First-principles data

We ran DFT-HSE06 on Sr2CrO4 [Pnma] and found that its theoretical smallest direct band-gap energy Eg,dir is 3.08 eV. In the lab, Sr2CrO4 (I4/mmm) shows a band gap of 0.3 eV (film, in-plane optical conductivity).

We ran r2SCAN+U on CaTi2O4-type ferroferric oxide and found that its nearest-neighbour Fe–O distance is 1.95 Å.

When CsTbS2 [R-3m] is calculated with r2SCAN+rVV10, the square root of the per-axis mean-square displacement (MSD) of Cs at 298 K is 0.125 Å, the square root of the per-axis mean-square displacement (MSD) of Tb at 298 K is 0.086 Å and the square root of the per-axis mean-square displacement (MSD) of S at 298 K is 0.093 Å.

We ran DFT-r2SCAN on Ta0.46Ti0.44Ni0.1 amorphous alloy (remark: a learned potential made the glass; some cells are partly ordered) and found that its harmonic lattice specific heat CV at 100 K is 0.150 J/(g K), its harmonic lattice specific heat CV at 150 K is 0.185 J/(g K), its harmonic lattice specific heat CV at 200 K is 0.201 J/(g K), its harmonic lattice specific heat CV at 250 K is 0.210 J/(g K), its harmonic lattice specific heat CV at 300 K is 0.214 J/(g K) and its harmonic lattice specific heat CV at 400 K is 0.220 J/(g K).